Calculations on trigonal Hg$_{2}$SeTe$_{3}$Zn$_{2}$ (space group P3m1) (-2.4% biaxial strain in the (10-10) plane) with GGA-PBEsol yield a cell volume per atom of 29.1 Å^3/atom.
Calculations on Sn2Cd6S7Se (space group P3m1) with SevenNet-0 (machine-learned potential) yield a cell volume per atom of 28.4 Å^3/atom.
With r²SCAN, we obtain for tetragonal InTa$_{2}$ (space group I4/mmm) a cell volume per atom of 19.1 Å^3/atom.
Calculations on tetragonal CGe$_{2}$ (space group I4$_{1}$/amd) with r²SCAN yield a cell volume per atom of 15.2 Å^3/atom.
Calculations on hexagonal NbSn$_{2}$ (space group P6$_{2}$22) with r²SCAN yield a cell volume per atom of 20.7 Å^3/atom. As measured, NbSn2 (Fddd) has a volume of 22.12 Å³/atom (diffraction).
Calculations on SrAgAl2Si (space group Imm2) with r²SCAN yield a cell volume per atom of 20.8 Å^3/atom.
Calculations on orthorhombic Bi$_{2}$CoY$_{6}$ (space group Imm2) with r2SCAN+rVV10 yield a cell volume per atom of 27.8 Å^3/atom.
With GGA-PBEsol, we obtain for hexagonal CoIrNb (space group P6$_{3}$/mmc) a cell volume per atom of 13.6 Å^3/atom.